First-principles data

Task: estimate the GAM result for the (010) face of Ag₆ZnGa₅ (#12) (8.7 Å film).
Answer: vacuum work function 4.1 eV

Q: What does DFT-HSE06 give for Ca2PdAu (Fm-3m) (-1% biaxial strain in the (110) plane)?
A: The lowest optical-branch frequency at the BZ center (negative for an imaginary mode) is 47.28 cm-1.

Q: What does r2SCAN+U give for CoUO₄ (#74)?
A: The bulk modulus B is 114 GPa.

Task: estimate the MACE-MPA-0 (machine-learned potential) result for Mg₄Au₄GaHg₃ (#215).
Answer: G_Hill 4.55 GPa, E_VRH 13.27 GPa, elastic stiffness coefficient c11 57.96 GPa, elastic stiffness coefficient c12 48.69 GPa, elastic stiffness coefficient c44 4.50 GPa and Hill-averaged Poisson ratio 0.457

Task: estimate the r2SCANh result for Hg₈ZrTi₇O₂₄ (#146).
Answer: formation energy per atom -2.1 eV/atom

Task: estimate the r2SCAN+rVV10 result for C₇H₁₄Ag₂N₄S₂ (#2).
Answer: theoretical minimum direct band gap 3.43 eV

Task: estimate the DFT-r2SCAN result for cubic double perovskite Sr₂ZnWO₆.
Answer: volume per atom 13 Å3/atom
When Sr2ZnWO6 (Fm-3m) is measured, the volume is 12.59 Å³/atom (diffraction).

Q: What does DFT-r2SCAN give for amorphous germanium-arsenic-tellurium-selenium (28 at.% Ge, 23 at.% As, 30 at.% Te and 19 at.% Se) (remark: a learned potential made the glass)?
A: The static dielectric constant ε_0 is 18.920.

Q: What does r2SCAN+rVV10 give for CuAsSe₂ (#8)?
A: The layer exfoliation energy is 17.6 meV Å⁻², the energy of exfoliation is 75 meV per atom, the exfoliation energy from a more stable stacking is 20.9 meV Å⁻² and the electrostatic potential step across the monolayer is 0.11 eV.

Task: estimate the DFT-r2SCAN result for the NiGa–4H-SiC (000-1) interface.
Answer: specific interface energy γ_i 1.75 J m⁻²

Task: estimate the DFT-r2SCAN result for Cs3(B12H12)Br (R-3m).
Answer: centroid of the Cs-projected phonon DOS 51 cm-1, centroid of the B-projected phonon DOS 719 cm-1, centroid of the H-projected phonon DOS 1374 cm-1 and centroid of the Br-projected phonon DOS 73 cm-1

Q: What does DFT-HSE06 give for Lu₂ZnSi (#123)?
A: The formation energy per atom is -0.4 eV/atom.

Task: estimate the r2SCAN+SOC result for Fr₂VAs₂ (#72).
Answer: orbital moment μ_L of V for spins parallel to the c axis -0.045 μB

Q: What does DFT-r2SCAN give for Cs₂Ca₃(SO₄)₄ (#14)?
A: The shear modulus G is 21.1 GPa, the elastic modulus (E) is 52.2 GPa, the Poisson's ratio σ is 0.23, the crystallographic density D_x is 3.17 g/cm³, the bulk modulus under hydrostatic loading is 29.3 GPa and the universal anisotropy is 1.5.

Q: What does DFT-r2SCAN give for Heusler Co₂MnSb?
A: The Co root mean square displacement (1D RMSD) at 0 K is 0.039 Å, the Mn root mean square displacement (1D RMSD) at 0 K is 0.040 Å and the Sb root mean square displacement (1D RMSD) at 0 K is 0.031 Å.

Task: estimate the DFT-r2SCAN result for Hf6AlSn2 (P-62m).
Answer: imaginary part of the interband dielectric function at 0.5 eV 37, imaginary part of the interband dielectric function at 0.75 eV 28, imaginary part of the interband dielectric function at 1 eV 20, imaginary part of the interband dielectric function at 1.25 eV 24, imaginary part of the interband dielectric function at 1.5 eV 26 and imaginary part of the interband dielectric function at 2 eV 24

Task: estimate the r2SCAN+rVV10 result for Tl₂CuHgCl₅ (#36).
Answer: theoretical SOC-corrected minimum direct gap 0.75 eV

Q: What does DFT-r2SCAN give for Y₂Pd₃AuSn₄ (#115)?
A: The Y 4d PDOS per atom integrated over occupied states is 2.0, the E_F-referenced center of mass of the occupied Y 4d partial DOS is -2.12 eV, the Pd 4d PDOS per atom integrated over occupied states is 9.3, the E_F-referenced center of mass of the occupied Pd 4d partial DOS is -3.53 eV, the Au 5d PDOS per atom integrated over occupied states is 9.6 and the E_F-referenced center of mass of the occupied Au 5d partial DOS is -5.19 eV.

Task: estimate the DFT-r2SCAN result for Y3Ga2Si2 (C2/m).
Answer: volume per atom 22 Å3/atom

Q: What does DFT-r2SCAN give for Ag₃OsCl₂F₆ (#12)?
A: The Néel temperature is 6.3 K, the magnetic transition temperature (MFA) is 9.4 K, the Curie-Weiss temperature θ_CW is -12 K, the spin-wave bandwidth is 1.9 meV, the maximum magnon velocity v_max is 1.2 km/s and the lowest spin-wave speed c_min is 0.68 km/s.

Task: estimate the r2SCAN+rVV10 with HSE06 band edges result for interstitial S in Rb2AgNbS4 (Fddd) (remark: further charges may be stable).
Answer: 300 K emission peak width (FWHM) for capture of a CBM electron by the +1 charge state 0.33 eV

Q: What does r2SCAN+rVV10 give for Cs4Zr6BBr17 (P-421m)?
A: The electron density-of-states effective mass is 9.7 m₀, the conduction band effective density of states N_c at 300 K is 7.6e+20 per cm³, the energy offset of the second conduction band from the first is 0.00 eV, the m_h* is 5.3 m₀, the density of states effective mass of holes is 3.3 m₀ and the N_v at 300 K is 1.5e+20 per cm³.

Task: estimate the r2SCAN+SOC result for Li₂(NH₃)₈Te₂ (#2).
Answer: valence-band spin splitting 0.00 meV, coefficient α of the SOC-induced valence-band spin splitting 0.00 eV Å, conduction-electron spin splitting 0.00 meV and conduction band spin splitting parameter α_c 0.00 eV Å

Q: What does DFT-r2SCAN give for LaInAl (#187)?
A: The formation energy per atom is -0.6 eV/atom.